Simulation summary

compound & space group & system & theory & computed E$_{gap}$ [eV] & experiment \\
\hline
SnZnAg$_2$S$_3$Se & P1 & - & AM05 & 0.37 & - \\
PbAu3O6 & C2/m & - & HSE & 0.81 & - \\
Pt$_2$Ni$_5$ & C2/c & - & HSE & 0.00 & - \\
ZnSr$_2$TeO$_6$ & P2$_1$/c & - & HSE & 3.64 & ZnSr2TeO6 (C2/m): band gap 4.14 eV (powder, 298 K, diffuse reflectance) \\
PtTiS$_2$Se$_2$ & P$\bar{3}$m1 & under 3 GPa pressure & HSE06+D3(BJ) & 0.00 & - \\
BiY$_3$O$_3$ & C2/m & - & GW (G0W0@r2SCAN) & 1.04 & - \\
RuZr$_4$Si$_4$ & C2/m & under +3.6% shear between [010] and [001] & TM & 0.00 & - \\
InSb$_3$S$_6$ & Cmc2$_1$ & - & HSE06+D3 & 1.99 & - \\